When trigonal AlSiAsSe (P3m1) is calculated with r2SCAN+rVV10, the Pugh ratio (K/G) is 1.64, the compressional wave velocity is 4.09 km s⁻¹, the transverse sound velocity is 2.37 km s⁻¹, the mean sound speed is 2.63 km s⁻¹, the θ$_{D}$ is 271 K and the κ$_{L}$,min is 0.59 W/mK.

We ran r²SCAN on trigonal CaTiWO$_{6}$ (P-31c) and found that its Pugh ratio (K/G) is 2.15, its compressional wave velocity is 5.93 km s⁻¹, its transverse sound velocity is 3.18 km s⁻¹, its mean sound speed is 3.55 km s⁻¹, its θ$_{D}$ is 454 K and its κ$_{L}$,min is 1.3 W/mK.

When tetragonal ordered CaIn$_{2.5}$Ga$_{0.5}$ (I4/mmm) is calculated with r²SCAN (remark: metallic, and in good metals electrons carry most of the heat), the Pugh ratio (K/G) is 1.62, the compressional wave velocity is 3.59 km s⁻¹, the transverse sound velocity is 2.09 km s⁻¹, the mean sound speed is 2.32 km s⁻¹, the θ$_{D}$ is 237 K and the κ$_{L}$,min is 0.51 W/mK.

When orthorhombic Rb$_{2}$CrCl$_{5}$·H$_{2}$O (Pnma) is calculated with r2SCAN+U, the Pugh ratio (K/G) is 1.98, the compressional wave velocity is 2.89 km s⁻¹, the transverse sound velocity is 1.59 km s⁻¹, the mean sound speed is 1.77 km s⁻¹, the θ$_{D}$ is 187 K and the κ$_{L}$,min is 0.42 W/mK.

We ran r²SCAN on Rb3Gd(BO3)2 (P-3m1) and found that its Pugh ratio (K/G) is 2.61, its compressional wave velocity is 4.07 km s⁻¹, its transverse sound velocity is 2.05 km s⁻¹, its mean sound speed is 2.29 km s⁻¹, its θ$_{D}$ is 269 K and its κ$_{L}$,min is 0.70 W/mK.

We ran r²SCAN on cubic K$_{3}$Mg$_{20}$In$_{14}$ (Pm-3m) (remark: metallic, and in good metals electrons carry most of the heat) and found that its Pugh ratio (K/G) is 1.53, its compressional wave velocity is 4.39 km s⁻¹, its transverse sound velocity is 2.59 km s⁻¹, its mean sound speed is 2.87 km s⁻¹, its θ$_{D}$ is 292 K and its κ$_{L}$,min is 0.62 W/mK.

We ran r²SCAN on tetragonal NbFeGe$_{2}$ (P4/nmm) (remark: metallic, and in good metals electrons carry most of the heat) and found that its Pugh ratio (K/G) is 1.79, its compressional wave velocity is 5.83 km s⁻¹, its transverse sound velocity is 3.30 km s⁻¹, its mean sound speed is 3.67 km s⁻¹, its θ$_{D}$ is 440 K and its κ$_{L}$,min is 1.1 W/mK.

We ran r²SCAN on hexagonal Sr$_{5}$O(AsO$_{4}$)$_{3}$ (P6$_{3}$/m) and found that its Pugh ratio (K/G) is 2.19, its compressional wave velocity is 5.18 km s⁻¹, its transverse sound velocity is 2.76 km s⁻¹, its mean sound speed is 3.09 km s⁻¹, its θ$_{D}$ is 369 K and its κ$_{L}$,min is 0.96 W/mK.

We ran r²SCAN on Ca2Mg5Ag5 (Pmmm) (remark: metallic, and in good metals electrons carry most of the heat) and found that its Pugh ratio (K/G) is 2.19, its compressional wave velocity is 4.19 km s⁻¹, its transverse sound velocity is 2.23 km s⁻¹, its mean sound speed is 2.49 km s⁻¹, its θ$_{D}$ is 264 K and its κ$_{L}$,min is 0.61 W/mK.

We ran r2SCAN+rVV10 on triclinic ZnGa$_{2}$Te$_{2}$Se$_{2}$ (P1) and found that its Pugh ratio (K/G) is 1.66, its compressional wave velocity is 3.71 km s⁻¹, its transverse sound velocity is 2.14 km s⁻¹, its mean sound speed is 2.38 km s⁻¹, its θ$_{D}$ is 237 K and its κ$_{L}$,min is 0.50 W/mK.

We ran r²SCAN on triclinic Mg$_{2}$Ru$_{7}$O$_{18}$ (P-1) and found that its Pugh ratio (K/G) is 2.01, its compressional wave velocity is 6.08 km s⁻¹, its transverse sound velocity is 3.33 km s⁻¹, its mean sound speed is 3.71 km s⁻¹, its θ$_{D}$ is 490 K and its κ$_{L}$,min is 1.4 W/mK.

We ran r²SCAN on monoclinic Sr$_{3}$Pd$_{2}$Al$_{4}$ (C2/m) (remark: metallic, and in good metals electrons carry most of the heat) and found that its Pugh ratio (K/G) is 2.23, its compressional wave velocity is 4.30 km s⁻¹, its transverse sound velocity is 2.28 km s⁻¹, its mean sound speed is 2.55 km s⁻¹, its θ$_{D}$ is 257 K and its κ$_{L}$,min is 0.57 W/mK.

We ran r²SCAN on tetragonal La$_{2}$MgPt$_{3}$Ga$_{4}$ (P-4m2) (remark: metallic, and in good metals electrons carry most of the heat) and found that its Pugh ratio (K/G) is 3.35, its compressional wave velocity is 3.96 km s⁻¹, its transverse sound velocity is 1.83 km s⁻¹, its mean sound speed is 2.06 km s⁻¹, its θ$_{D}$ is 226 K and its κ$_{L}$,min is 0.57 W/mK.

When tetragonal Y$_{2}$Cu$_{4}$AlGe$_{3}$ (P-4m2) is calculated with r²SCAN (remark: metallic, and in good metals electrons carry most of the heat), the Pugh ratio (K/G) is 1.93, the compressional wave velocity is 5.26 km s⁻¹, the transverse sound velocity is 2.91 km s⁻¹, the mean sound speed is 3.25 km s⁻¹, the θ$_{D}$ is 379 K and the κ$_{L}$,min is 0.95 W/mK.

We ran r²SCAN on A-type Y$_{2}$O$_{3}$ and found that its Pugh ratio (K/G) is 2.91, its compressional wave velocity is 6.32 km s⁻¹, its transverse sound velocity is 3.07 km s⁻¹, its mean sound speed is 3.44 km s⁻¹, its θ$_{D}$ is 430 K and its κ$_{L}$,min is 1.2 W/mK. Experiment gives Y2O3 (Ia-3) a longitudinal speed of sound of 6.931 km/s (polycrystal, 99.7% dense, ultrasonic). Experiment gives Y2O3 (cubic, Ia-3) a transverse speed of sound of 3.609 km/s (polycrystal, 298 K, resonance) and a Debye temperature of 465 K (single crystal).

We ran r²SCAN on tetragonal Ho$_{2}$BiO$_{2}$ (I4/mmm) (remark: metallic, and in good metals electrons carry most of the heat) and found that its Pugh ratio (K/G) is 2.10, its compressional wave velocity is 3.68 km s⁻¹, its transverse sound velocity is 1.99 km s⁻¹, its mean sound speed is 2.22 km s⁻¹, its θ$_{D}$ is 244 K and its κ$_{L}$,min is 0.58 W/mK.